First-principles data

HISS predicts that Pt4Mg3In5 (P-43m, no. 215) has a V/N of 21.2 Å^3/atom.

BEEF-vdW predicts that LaAgZnAl2 (Imm2) has a V/N of 21.3 Å^3/atom.

r2SCAN gives Ti5Si4 (Pnma, no. 62) a V/N of 15.1 Å^3/atom.

r2SCAN predicts that RbLiZnF6 (P312, no. 149) has a V/N of 15.4 Å^3/atom.

r2SCAN+rVV10 predicts that MoCo3Si5 (P3m1, no. 156) has a V/N of 13.0 Å^3/atom.

r2SCAN predicts that jalpaite Ag3CuS2 has a V/N of 18.3 Å^3/atom. In the lab, it shows a volume of 18.41 Å³/atom (diffraction).

r2SCAN+rVV10 predicts that Sb2Se2S (Pnma, no. 62) has a V/N of 27.0 Å^3/atom.

r2SCAN+U predicts that Cs2Fe2ZrMo6O24 (P-1) has a V/N of 17.4 Å^3/atom.

PBEsol predicts that NaMgBiI6 (P312, no. 149) has a V/N of 38.6 Å^3/atom.

rVV10 predicts that ordered SnTe0.5S0.75Se0.75 (P3m1, no. 156) has a V/N of 27.4 Å^3/atom.

r2SCAN gives Co3PtPd (R3m) (spins ferromagnetic) a V/N of 12.8 Å^3/atom.

r2SCAN predicts that RbAuSeSO8 (P1, no. 1) has a V/N of 15.5 Å^3/atom.

r2SCAN predicts that FePtSb4 (P2/m, no. 10) has a V/N of 22.3 Å^3/atom.

r2SCAN predicts that BaSc2Si3O10 (P21/m, no. 11) has a V/N of 12.4 Å^3/atom. Experimentally, it has a volume of 12.37 Å³/atom (diffraction).

HISS predicts that WMoRuNi (Pmmm) has a V/N of 13.5 Å^3/atom.

r2SCAN gives Sc3WMn8 (P1, no. 1) a V/N of 15.8 Å^3/atom.

r2SCAN predicts that Sr2PtGa10 (I4/mmm, no. 139) has a V/N of 20.0 Å^3/atom.

PET-OMat-S (machine-learned potential) predicts that MnCoB2 (Pmc21) has a V/N of 8.0 Å^3/atom.

PBEsol predicts that ordered TiIn0.8Ga0.2 (P4/mmm, no. 123) (uniaxial strain ∥ [110]: +1.5%) has a V/N of 17.8 Å^3/atom.

r2SCAN gives rutile SnO2 (P42/mnm) a V/N of 12.1 Å^3/atom. Measurements on it find a volume of 11.92 Å³/atom (diffraction).

r2SCAN gives Rb2LiCuCl6 (Fm-3m) a V/N of 24.0 Å^3/atom.

r2SCAN gives Cu2Ga5O2N (C2/m, no. 12) a V/N of 12.6 Å^3/atom.

r2SCAN predicts that MnPd4Au2 (P1, no. 1) has a V/N of 15.7 Å^3/atom.

r2SCAN gives Ni3In2Te2 (C2/m, no. 12) ((100) biaxial strain, ε = +1.5%) a V/N of 19.7 Å^3/atom.

BLYP+D3 gives LaHCl2 (R3m, no. 160) a V/N of 22.6 Å^3/atom.

LDA predicts that Mg2PdAg (Fm-3m, no. 225) has a V/N of 15.9 Å^3/atom.

r2SCAN gives pyrite iridium disulphide a V/N of 15.6 Å^3/atom. Experimentally, IrS2 (Pnma) has a volume of 16.54 Å³/atom (diffraction).

CHGNet 0.3.0 (machine-learned potential) gives Sr4AgCu3 (Pmm2, no. 25) (uniaxial strain ∥ [100]: +1%) a V/N of 29.6 Å^3/atom.

r2SCAN predicts that ordered GaP0.2As0.2Sb0.6 (R3m, no. 160) ((10-10) biaxial strain, ε = -1.6%) has a V/N of 25.3 Å^3/atom.

r2SCAN+D3(BJ) predicts that magnesium silicon arsenide (Pna21, no. 33) has a V/N of 23.1 Å^3/atom.

r2SCAN gives KNaNdTaO5 (P4/nmm, no. 129) a V/N of 15.1 Å^3/atom.

r2SCAN predicts that ordered Rb1.5Na0.5IrO4 (C2/m, no. 12) has a V/N of 18.2 Å^3/atom.